First-principles data

* TiW(PO4)3 in R3c: r²SCAN+U electric field gradient Vzz at Ti 0.71 ×10²¹ V/m², quadrupole asymmetry parameter for titanium 0.00, magnitude of the Ti quadrupole coupling constant 4.26 MHz, highest ν_NQR(Ti) 0.914 MHz, electric field gradient Vzz at W -31.5 ×10²¹ V/m², quadrupole asymmetry parameter for tungsten 0.00
* MoO3 in P63/m, S on O's site, site 6h at 0.01 0.28 0.25, in equilibrium with the phases into which the crystal would decompose: r²SCAN with HSE06 band edges (remark: further charges may be stable) E_f(q = +2, EF = E_VBM) 3.20 eV, E_f(q = 0, EF = E_VBM) 7.29 eV
* TlKO₂ in #166, potassium self-interstitial: HSE06 (+/0) thermodynamic transition level above the valence band edge 2.05 eV, (+/0) thermodynamic transition level below the conduction band edge 0.03 eV
* Fe₂CaSiC in #63: r²SCAN calculated band gap 0.00 eV
* Sr4N2IBr in R-3m: HSE06 calculated lowest direct bandgap 2.88 eV
* tungstenite (WS₂) in #194, uniaxial strain ∥ [11-20]: +0.75%: vdW-DF-cx calculated band gap 0.88 eV; vs measured: unstrained WS2 (2H, P63/mmc): band gap = 1.35 eV (single crystal, 300 K, indirect, optical absorption)
* CaLaCuGa in F-43m: r²SCAN Ca 3d contribution to N(EF) in states per eV per Ca atom 0.38, La 5d contribution to N(EF) in states per eV per La atom 0.73, La 4f contribution to N(EF) in states per eV per La atom 0.14, Cu 3d contribution to N(EF) in states per eV per Cu atom 0.15, Ga 4s contribution to N(EF) in states per eV per Ga atom 0.028, Ga 4p contribution to N(EF) in states per eV per Ga atom 1.19
* Mn₃Ca₄O₁₀ in #61: r²SCAN+U enthalpy of formation -2.64 eV/atom
* EuNaS₂ in #166: r²SCAN net magnetic moment μ 1.50 μ_B/atom
* ZrPdSi in P-62m: PBEsol volume per atom 16.1 A^3/atom
* Li₂O in #62, -1.2% (001) biaxial strain: r²SCAN lowest zone-center optical phonon frequency (negative if imaginary) 157.9 cm-1, mean high-frequency relative permittivity 2.864, static refractive index n(0) averaged over directions 1.692; vs measured: unstrained Li2O (Fm-3m): electronic permittivity = 2.68 (infrared reflectivity), refractive index = 1.644 (at 589 nm, handbook value)
* cotunnite-type PbF₂: r²SCAN distance to the convex hull 0.0 meV/atom, E_coh 4.08 eV/atom, calculated density 8.50 g cm⁻³, E_form (SOC) -2.431 eV/atom; vs measured: cohesive energy = 244.2 kcal/mol (PbCl2 type), density = 8.37 g/cm³ (α, PbCl2 type, X-ray), formation enthalpy = -664 kJ/mol (orthorhombic)
* AlGa₂Sr₂ in #12: r²SCAN wavelength at the reflectance minimum 420 nm, reflectance R(λ_dip) 42 %
* Y4Bi2S9 in P-3c1: r²SCAN+rVV10 incompressibility 73 GPa
* glassy O-Si (33.3 at.% Si, balance O), zirconium at the silicon position: HSE06 (remark: this method failed its lab check; a learned potential made the glass; HSE06 spreads holes too much in silica) σ of ε(+1/0) − E_VBM over sites 0.24 eV, σ of ε(0/-1) − E_VBM over sites 0.14 eV
* BaScGeF in P4/nmm: PBEsol enthalpy of formation -1.87 eV/atom